DFT results

DFT-PBEsol gives Al3P2Sb in No. 119 (remark: without LO-TO splitting) a highest Γ-point phonon frequency of 410 cm-1.
DFT (r2SCAN) predicts that TaBO4 in No. 141 (remark: without LO-TO splitting) has a highest Γ-point phonon frequency of 1004 cm-1.
DFT (LDA) predicts that Ca3CdHg2 in P-3m1 has a calculated band gap of 0.00 eV.
DFT-PBEsol gives ordered Ba0.25Sr0.75Cl2 in No. 221 a Δn (ne − no) of 0.000.
PET-OMAD-S (machine-learned potential) gives rocksalt CaO in No. 225 a shear modulus (VRH average) of 76.15 GPa, a VRH-averaged elastic modulus E of 185.6 GPa, an elastic stiffness constant C11 of 217.8 GPa, an elastic stiffness constant C12 of 55.89 GPa, an elastic stiffness constant C44 of 73.12 GPa and a ν_VRH of 0.218. When it is measured, the shear modulus is 81 GPa (rock salt, 298 K, Hill average of single-crystal constants, ultrasonic pulse), the Young's modulus is 200 GPa (ceramic), the C11 is 224 GPa (lime, single crystal, 298 K), the C12 is 62.4 GPa (298 K, quoted from Dragoo and Spain), the C44 is 81 GPa (NaCl type, single crystal, 298 K) and the Poisson's ratio is 0.21 (lime).
r2SCAN+rVV10 gives K2NiTe2 in No. 71 a static k value of 9.8.
AM05 predicts that Li3Si in No. 221 has a heat of formation of -0.06 eV per atom.
DFT-PBEsol predicts that Sr2ZnN2 in No. 139 has a lowest zone-center optical phonon frequency (negative if imaginary) of 110.2 cm-1, an average lattice thermal conductivity at 300 K of 6.414 W/(m K), a κph(300 K) perpendicular to the c axis of 5.816 W/(m K), a lattice thermal conductivity parallel to c (300 K) of 7.611 W/(m K) and a mean phonon thermal conductivity κph at 300 K, excluding phonon-isotope scattering of 6.565 W/(m K).
perturbation theory for the dielectric response (r2SCAN) predicts that LiCd2SbI2 in No. 119 has a high-frequency relative permittivity used in polaron modelling of 5.85.
r2SCAN+D4 gives ThNF in No. 164 (remark: without LO-TO splitting) a highest Γ-point phonon frequency of 641 cm-1.
DFT-PBEsol predicts that ZnGeN2 in No. 166 has a V/N of 9.5 Å³ per atom. In experiments on ZnGeN2 (Pna21), the volume is 11.40 Å³/atom (diffraction).
DFT-PBE predicts that LaMgRhIn4 in No. 123 has a heat of formation of -0.43 eV per atom.
r2SCAN+rVV10 predicts that Na5AuAs2 in No. 166 has an energy released on O2 uptake of 6.75 eV per molecule and a first-step O2 uptake by mass of 10.4 %.
DFT-PBE gives CsCu3S2 in No. 164 a heat of formation of -0.55 eV per atom.
VASP (PBEsol with hybrid band edges) predicts that 4H-SiC with aluminum doping of 10^18.8 cm⁻³ for a growth temperature of 1800 °C and an anion share of 1 has a log₁₀(p/cm⁻³) of 16.47, a log10(compensating charge concentration [cm^-3]) of 14.86 and a supersaturation of the dopant of -0.727 eV.
DFT-PBE predicts that TiO2 in No. 137 has an ε∞ (isotropic average) of 7.861, a zero-frequency electronic refractive index (directional average) of 2.804 and a Δn (ne − no) of -0.479. In the lab, TiO2 (phase not stated) shows a refractive index of 2.71 (average index). In the lab, TiO2 (rutile, P42/mnm) shows an electronic permittivity of 7.37 (weighted mean over directions) and a size of the birefringence of 0.287 (mean value).
hybrid DFT (HSE06) gives K2Zn3Se4 in No. 21 a V/N of 26.1 Å³ per atom.
DFT (r2SCAN) gives CsCdSbTe2S in No. 36 a volumetric mass density of 5.09 g/cc, a formation energy ΔEcp relative to the most competing phases of 19 meV atom⁻¹ and a cohesive energy of the solid of 2.65 eV per atom.
MACE-MPA-0+D3(BJ) (machine-learned potential) predicts that a freestanding sheet of LiAuI4 in No. 14 (1 layer) has a cleaving energy of 0.26 J/m².
DFT (r2SCAN) gives CsSeO2F in No. 8 a heat of formation of -1.68 eV per atom.
r2SCAN+rVV10 predicts that Hg2UO4 in C2/m has a magnetic moment of 0.00 μB/atom.
DFT-PBEsol predicts that the (010) surface of TeO2 in P212121 (4.9 Å film) has a specific surface energy of 0.41 J/m².
r2SCAN+rVV10 gives Cs2PdAuI5 in Pmm2 a volumetric mass density of 5.52 g/cc and a cohesive energy of the solid of 2.76 eV per atom.
DFT (r2SCAN) gives Cs2KLaCl6 in No. 225 a V/N of 37.8 Å³ per atom.
PBE+SOC gives ordered CuBr0.25Cl0.75 in No. 215 (remark: doubtful: it includes the strain energy of another functional's geometry) a heat of formation of -0.43 eV per atom.
DFT (r2SCAN) predicts that WTaGe2Si2 in No. 123 has an electronic density of states near the Fermi level (within about 0.2 eV) of 0.222 states/eV per atom, a shear modulus (VRH average) of 161.1 GPa, a VRH-averaged elastic modulus E of 378.1 GPa, an elastic stiffness constant C11 of 330.7 GPa, an elastic stiffness constant C12 of 132.8 GPa and an elastic stiffness constant C13 of 95.52 GPa.
DFT (LDA) gives Ti2CN in P4/mmm a bulk elastic modulus of 303 GPa.
DFT (r2SCAN) predicts that LiSi8 in No. 160 has a heat of formation of 0.06 eV per atom.
DFT (LDA) predicts that AlBP2 in No. 115 has a lowest zone-center optical phonon frequency (negative if imaginary) of 189.3 cm-1.
DFT (r2SCAN) predicts that Nb4Si2CN in No. 164 has a lowest zone-center optical phonon frequency (negative if imaginary) of 115.0 cm-1.
DFT-PBEsol predicts that LaRu2Si2 in I4/mmm has a room-temperature resistivity of 15.4 μΩ·cm.
DFT (r2SCAN) gives ThNiSn in No. 62 (no spin) a volumetric mass density of 10.34 g/cc, a cohesive energy of the solid of 5.21 eV per atom and a DOS at the Fermi level of 0.363 per eV per atom.